{"formula": "B1 Ni4 Zn1", "sg": "Immm, #71", "xc": "DFT-r2SCAN", "E_above_hull [meV per atom]": 96, "cohesive energy of the solid [eV atom⁻¹]": 4.54, "DOS at the Fermi level [per eV per atom]": 0.50, "bare Sommerfeld coefficient [mJ/(mol K²)]": 7.02, "ρ_calc [g/cm3]": 8.46}
{"formula": "a-Ge48Te34Se18", "xc": "r²SCAN+rVV10", "remark": "a learned potential made the glass", "vibrational entropy at 300 K [k_B per atom]": 5.26, "zero-point vibrational energy [meV per atom]": 22.7}
{"formula": "Co4 Si3", "sg": "Pnma, #62", "xc": "PET-OMat, harmonic, at constant volume, on a structure that the potential relaxed and DFT didn't", "harmonic heat capacity at 298 K by a learned potential [J/(mol K)]": 154.0}
{"formula": "Ac1 Mn3 O12 Ra4", "sg": "R-3m, #166", "xc": "r²SCAN+U", "E_above_hull [meV per atom]": 39, "DOS at the Fermi level [per eV per atom]": 0.47, "bare Sommerfeld coefficient [mJ/(mol K²)]": 22.4, "ρ_calc [g/cm3]": 7.99, "ΔHf (incl. SOC) [eV atom⁻¹]": -2.582}
{"formula": "CoPd9Pt2", "sg": "P4/mmm", "xc": "DFT-r2SCAN", "E_above_hull [meV per atom]": 25, "cohesive energy of the solid [eV atom⁻¹]": 4.43, "DOS at the Fermi level [per eV per atom]": 1.06, "bare Sommerfeld coefficient [mJ/(mol K²)]": 30.0, "ρ_calc [g/cm3]": 13.18, "ΔHf (incl. SOC) [eV atom⁻¹]": -0.020}
{"formula": "CrFeP", "sg": "Pnma", "lab value": "volume 11.55 Å³/atom (diffraction)", "xc": "DFT-r2SCAN", "average atomic volume at 300 K [Å3/atom]": 11.58, "ρ(300 K) [g/cm3]": 6.63, "B_static [GPa]": 182, "B(0 K) [GPa]": 177, "B(300 K) [GPa]": 173, "constant-pressure heat capacity at 300 K [J/(mol K)]": 63.9}
{"formula": "Ag1 N2 P1", "sg": "I-42d, #122", "xc": "DFT-r2SCAN", "50 K vibrational entropy [J/(mol K)]": 7.6, "100 K vibrational entropy [J/(mol K)]": 22.8, "200 K vibrational entropy [J/(mol K)]": 50.4, "298 K vibrational entropy [J/(mol K)]": 73.6, "600 K vibrational entropy [J/(mol K)]": 127.6, "1000 K vibrational entropy [J/(mol K)]": 174.0}
{"formula": "V6P2N", "sg": "C2/m", "xc": "DFT-r2SCAN", "E_above_hull [meV per atom]": 33, "cohesive energy of the solid [eV atom⁻¹]": 5.31, "DOS at the Fermi level [per eV per atom]": 0.57, "bare Sommerfeld coefficient [mJ/(mol K²)]": 12.06, "ρ_calc [g/cm3]": 5.97}
{"formula": "C4 Hf1 Nb3", "sg": "Pm-3m, #221", "xc": "r²SCAN, harmonic", "high-to-low edge ratio of the lowest-lying vibrational band gap at the r2SCAN level (1 if no gap opens)": 2.05, "r2SCAN zero-point vibrational energy [meV per atom]": 69.2, "vibrational contribution to the entropy at 298 K using the r²SCAN functional [J/(mol K)]": 149.6}
{"formula": "AlB2-type niobium diboride (NbB2)", "sg": "P6/mmm, #191", "case": "[1-100]–[11-20] shear strain: +4.5%", "lab value": "unstrained NbB2 (P6/mmm): Sommerfeld coefficient 2.361 mJ/(mol K²)", "xc": "PBEsol+DMFT", "Sommerfeld coefficient [mJ/(mol K²)]": 2.607}
{"formula": "Sr2Rh4ZnGe3", "sg": "P-4m2", "xc": "DFT-r2SCAN", "E_above_hull [meV per atom]": 10, "cohesive energy of the solid [eV atom⁻¹]": 4.58, "DOS at the Fermi level [per eV per atom]": 0.39, "bare Sommerfeld coefficient [mJ/(mol K²)]": 9.3, "ρ_calc [g/cm3]": 7.77}
{"formula": "Bi2 Mg6 N1", "sg": "Fm-3m, #225", "xc": "DFT-r2SCAN", "E_above_hull [meV per atom]": 82, "cohesive energy of the solid [eV atom⁻¹]": 2.54, "DOS at the Fermi level [per eV per atom]": 0.26, "bare Sommerfeld coefficient [mJ/(mol K²)]": 5.49, "ρ_calc [g/cm3]": 5.21, "ΔHf (incl. SOC) [eV atom⁻¹]": -0.339}
{"formula": "Ba2 In5 Pd4", "sg": "Fmmm, #69", "xc": "DFT-r2SCAN", "E_above_hull [meV per atom]": 75, "cohesive energy of the solid [eV atom⁻¹]": 3.55, "DOS at the Fermi level [per eV per atom]": 0.49, "bare Sommerfeld coefficient [mJ/(mol K²)]": 12.6, "ρ_calc [g/cm3]": 7.61}
{"formula": "Ga2 Ta1 Ti4 V1", "sg": "I4/mmm, #139", "xc": "PBEsol+DMFT", "Sommerfeld coefficient [mJ/(mol K²)]": 57.088}
{"formula": "Cd1 Hg2 Mg1 Se4", "sg": "I-42m, #121", "xc": "r²SCAN+rVV10", "constant-volume heat capacity at 50 K [J/(mol K)]": 90.4, "constant-volume heat capacity at 100 K [J/(mol K)]": 145.6, "constant-volume heat capacity at 200 K [J/(mol K)]": 181.6, "constant-volume heat capacity at 298 K [J/(mol K)]": 191.2, "constant-volume heat capacity at 600 K [J/(mol K)]": 197.6, "constant-volume heat capacity at 1000 K [J/(mol K)]": 198.4}
{"formula": "As4 Fe4 Hf1 Ti2", "sg": "Pm, #6", "xc": "DFT-r2SCAN", "E_above_hull [meV per atom]": 49, "cohesive energy of the solid [eV atom⁻¹]": 4.74, "DOS at the Fermi level [per eV per atom]": 0.40, "bare Sommerfeld coefficient [mJ/(mol K²)]": 10.3, "ρ_calc [g/cm3]": 7.71, "ΔHf (incl. SOC) [eV atom⁻¹]": -0.572}
{"formula": "rhombohedral LaCuO3", "case": "under biaxial strain of +1% in the (0001) plane", "xc": "PBEsol+DMFT", "Sommerfeld coefficient [mJ/(mol K²)]": 3.790}
{"formula": "O7 Ti1 V2", "sg": "C2, #5", "xc": "r²SCAN, harmonic, at constant volume", "harmonic heat capacity CV at 298 K (r2SCAN) [J/(mol K)]": 180}
{"formula": "Cr1 Cs1 O6 Pu1", "sg": "Imma, #74", "xc": "DFT-r2SCAN", "E_above_hull [meV per atom]": 179, "cohesive energy of the solid [eV atom⁻¹]": 4.98, "DOS at the Fermi level [per eV per atom]": 0.10, "bare Sommerfeld coefficient [mJ/(mol K²)]": 2.16, "ρ_calc [g/cm3]": 6.31, "ΔHf (incl. SOC) [eV atom⁻¹]": -2.336}
{"formula": "holmium monobismuthide (HoBi)", "sg": "Fm-3m, #225", "xc": "r²SCAN+rVV10", "50 K vibrational entropy [J/(mol K)]": 17.6, "100 K vibrational entropy [J/(mol K)]": 43.0, "200 K vibrational entropy [J/(mol K)]": 74.8, "298 K vibrational entropy [J/(mol K)]": 94.2, "600 K vibrational entropy [J/(mol K)]": 128.8, "1000 K vibrational entropy [J/(mol K)]": 154.2}
{"formula": "Rh2 Sr3 Zn4", "sg": "C2/m, #12", "xc": "DFT-r2SCAN", "E_above_hull [meV per atom]": 53, "cohesive energy of the solid [eV atom⁻¹]": 2.79, "DOS at the Fermi level [per eV per atom]": 0.46, "bare Sommerfeld coefficient [mJ/(mol K²)]": 9.72, "ρ_calc [g/cm3]": 5.67}
{"formula": "Ca1 Pt1 Sb1", "sg": "Pnma, #62", "xc": "DFT-r2SCAN", "constant-volume heat capacity at 50 K [J/(mol K)]": 30.6, "constant-volume heat capacity at 100 K [J/(mol K)]": 55.8, "constant-volume heat capacity at 200 K [J/(mol K)]": 69.0, "constant-volume heat capacity at 298 K [J/(mol K)]": 72.0, "constant-volume heat capacity at 600 K [J/(mol K)]": 74.1, "constant-volume heat capacity at 1000 K [J/(mol K)]": 74.7}
{"formula": "MnRh2Al3", "sg": "P4/mmm", "xc": "DFT-r2SCAN", "E_above_hull [meV per atom]": 24, "cohesive energy of the solid [eV atom⁻¹]": 5.01, "DOS at the Fermi level [per eV per atom]": 0.24, "bare Sommerfeld coefficient [mJ/(mol K²)]": 3.42, "ρ_calc [g/cm3]": 7.08}
{"formula": "Ag1 Ni4 Sc5", "sg": "P4/mmm, #123", "xc": "DFT-r2SCAN", "E_above_hull [meV per atom]": 2, "cohesive energy of the solid [eV atom⁻¹]": 4.59, "DOS at the Fermi level [per eV per atom]": 0.74, "bare Sommerfeld coefficient [mJ/(mol K²)]": 17.5, "ρ_calc [g/cm3]": 5.74}